Compound  Space group  Theory  Equilibrium volume at room temperature [Å³ per atom]  Crystal density (300 K) [g/cm3]  B_static [GPa]  Bulk modulus (0 K) [GPa]  Bulk modulus (300 K) [GPa]  Constant-pressure heat capacity at room temperature [J/(mol K)]  experiment
MoGe2  Pnma  r²SCAN  15.84  8.43  171  168  165  69.9  volume 15.65 Å³/atom (diffraction); MoGe2 (β, MoSi2 type, I4/mmm): density 8.91 g/cm³ (X-ray)
Cu₂HgS₄Si  I4̄2m, #121  r²SCAN  19.42  5.17  81  78  77  180.0  Cu2HgS4Si (orthorhombic, Pmn21): density 5.2271 g/cm³ (X-ray density)
1T-SnSe2  P-3m1  r²SCAN+rVV10  26.60  5.76  25  24  22  72.3  volume 25.73 Å³/atom (diffraction), density 6.01 g/cm³ (trigonal), heat capacity 76.7 J/(mol K) (298.15 K)
rhombohedral LaGaO3  R-3c  r²SCAN  11.94  7.14  187  182  178  103.0  volume 11.91 Å³/atom (diffraction); LaGaO3 (Pnma): bulk modulus 165 GPa (second-order Birch-Murnaghan fit to published V-P data); LaGaO3 (perovskite, Pnma): density 7.208 g/cm³ (from unit-cell volume)
Ba₃MnNb₂O₉  P3̄m1, #164  r²SCAN+U  14.24  6.19  142  139  135  315  volume 13.93 Å³/atom (diffraction), density 6.337 g/cm³ (perovskite, theoretical density from lattice constants)
tetradymite-type Sb₂SeTe₂  -  r²SCAN+rVV10  31.50  6.09  29  28  25  124.0  volume 30.32 Å³/atom (302 K, diffraction), bulk modulus 44 GPa (powder, high-pressure X-ray diffraction)
N₄Ti₃V  Pm3̄m, #221  r²SCAN  9.49  5.48  287  280  277  151.2  -
ordered Cd₀.₁₂₅Zn₀.₈₇₅Se  F4̄3m, #216  r²SCAN  23.66  5.27  63  62  61  47.8  -